Computed values

## LaCI [C2/m]
r2SCAN+rVV10 results
formation energy per atom: -1.10 eV/atom

## LiBaAs [P6_3/mmc, #194]
DFT-LDA results
elastic constant C13: 26.89 GPa
elastic constant C33: 63.34 GPa
elastic constant C44: 33.81 GPa
Poisson's ratio (Voigt–Reuss–Hill average): 0.207
longitudinal wave velocity of the polycrystalline aggregate: 4.209 km s⁻¹
transverse sound velocity vt of the polycrystalline aggregate: 2.559 km s⁻¹

## Sc2BeSi2 [P4/mbm, #127]
r2SCAN meta-GGA results
mass density: 3.17 g/cm3
atomisation energy per atom: 4.84 eV/atom
density of states at the Fermi energy: 0.24 per eV per atom

## Cr2Be3B [P6_3/mmc, #194]
DFT (PBEsol) results
formation energy per atom: -0.30 eV/atom

## ordered MgTe0.75Se0.25 [Cm, #8]
vdW-DF-C09 results
remark: doubtful: it includes the strain energy of another functional's geometry
mixing energy relative to MgTe and MgSe in the P63mc structure: 14.25 meV/atom

## CsMnP [P4/nmm]
r2SCAN+rVV10 results
mean atomic volume: 26.3 Å³/atom
measured: volume = 26.67 Å³/atom (diffraction)

## stibioclaudetite (SbAsO3) [P2_1/c, #14]
r2SCAN+rVV10 results
shear modulus μ: 19 GPa
Young's modulus E: 45 GPa

## TiCrGe [I4/mmm, #139]
r2SCAN meta-GGA results
magnetization M: 0.00 μ_B/atom

## ScAlNAs [P3m1, #156], on the lattice of GaAlNAs
HSE06 hybrid DFT results
calculated band gap Eg: 0.73 eV

## BI3 [P63/mmc]
r2SCAN+rVV10 results
magnetization M: 0.00 μ_B/atom

## Hg3Se2F2 [I2_13, #199]
r2SCAN+rVV10 results
mass density: 9.28 g/cm3
E_compound − E_competing phases: -45 meV/atom
atomisation energy per atom: 2.25 eV/atom

## LiPt3Zn2H [P4/mmm, #123]
DFT (PBEsol) results
phonon-limited resistivity along the most conductive direction at room temperature: 3.12 uOhm cm
resistivity anisotropy ρ_max/ρ_min: 1.53
Ziman resistivity ρe-ph at T = 77 K: 0.71 uOhm cm
relative temperature coefficient of the electron-phonon resistivity, d(ln ρ)/dT, at room temperature: 0.40 % per K
Drude scattering time τ at room temperature: 24.5 fs
unscreened plasma energy ħω_p calculated with the PBEsol functional: 7.01 eV

## Rb2Mo3O10 [C2/c]
r2SCAN meta-GGA results
electronic dielectric constant: 3.05
lowest zone-center optical phonon frequency: 37 1/cm
maximum phonon frequency ω_max at Γ (with NAC): 986 1/cm

## Li6Ni5O5F6 [I4/mmm]
r2SCAN+U results
maximum atomic magnetic moment μ_max: 1.67 μB
spontaneous magnetization: 0.00 T
energy of the lowest non-ferromagnetic order relative to the ferromagnetic state: -258 meV per magnetic atom

## L12 Pt3In [Pm-3m]
WC results
elastic constant C44: 90.47 GPa
Poisson's ratio (Voigt–Reuss–Hill average): 0.353
longitudinal wave velocity of the polycrystalline aggregate: 4.161 km s⁻¹
transverse sound velocity vt of the polycrystalline aggregate: 1.981 km s⁻¹
θD from elastic constants: 262.7 K
measured: Debye temperature = 272 K (Cu3Au type, calorimetric, extrapolated to 0 K)

## TbMnSi2 [Cmcm, #63]
DFT (PBE) results
formation energy per atom: -0.63 eV/atom

## hcp Cd [P63/mmc]
DFT (PBEsol) results
remark: without LO-TO splitting
top zone-centre optical mode: 93 1/cm

## SrSn2Se4 [Ama2, #40]
r2SCAN meta-GGA results
formation energy per atom: -0.97 eV/atom

## VO2F [Cc, #9]
r2SCAN, of the electrons alone, at long wavelengths results
refractive index: 2.035
refractive index anisotropy (Δn): 0.488

## TaTiC2 [P4/nmm, #129], 2 + 2 superlattice
DFT (PBE) results
calculated band gap Eg: 0.00 eV

## Ti6GeSb [Pm-3]
r2SCAN meta-GGA results
maximum atomic magnetic moment μ_max: 0.60 μB
spontaneous magnetization: 0.46 T
magnitude of the spin polarisation P at the Fermi energy: 5 %
energy of the lowest non-ferromagnetic order relative to the ferromagnetic state: 5 meV per magnetic atom

## Lu3InO6 [R-3]
r2SCAN meta-GGA results
electronic dielectric permittivity εel (r2SCAN meta-GGA): 3.87

## VMn [P4/nmm, #129]
DFT (PBE) results
mean atomic volume: 11.9 Å³/atom
measured: VMn (Pm-3m): volume = 12.19 Å³/atom (diffraction)

## BaGaSi [P-6m2, #187]
r2SCAN meta-GGA results
mean atomic volume: 26.7 Å³/atom

## MgCu2-type SrAl2 [Fd-3m, #227]
DFT (PBE) results
magnetization M: 0.00 μ_B/atom

## Mo3SiP2 [P-62m, #189]
r2SCAN meta-GGA results
calculated band gap Eg: 0.00 eV

## Ga2NP [R3m]
PET-OMAD-S (machine-learned potential) results
bulk modulus B0: 108 GPa

## Rb4Pu3O12 [Immm, #71]
the learned potential PET-OMATPES, at its own relaxed structure and not DFT's results
MLIP-relaxed volume: 19.73 Å³/atom
MLFF-predicted E_form after MLFF relaxation: -2.442 eV/atom
formation energy with respect to competing phases, with relaxations and energies from the same ML interatomic potential: 43 meV/atom

## SrEuSn2O6 [Cmmm, #65]
r2SCAN+U, with Eu²⁺ and U = 5 eV results
r2SCAN+U energy of the lowest unoccupied 4f state: 12.4 eV
position of the highest occupied 4f level (r2SCAN+U): 2.1 eV

## MgBe2Se3 [Cmc2_1, #36]
r2SCAN+rVV10 results
mass density: 3.91 g/cm3
E_compound − E_competing phases: 62 meV/atom
atomisation energy per atom: 4.01 eV/atom

## BAlP2 [P3m1, #156]
PET-MAD-S 1.6+D3(BJ) (machine-learned potential) results
remark: without LO-TO splitting
top zone-centre optical mode: 706 1/cm

## CaAs2O6 [P-31m, #162]
PET-OMAD-S (machine-learned potential) results
mean atomic volume: 11.7 Å³/atom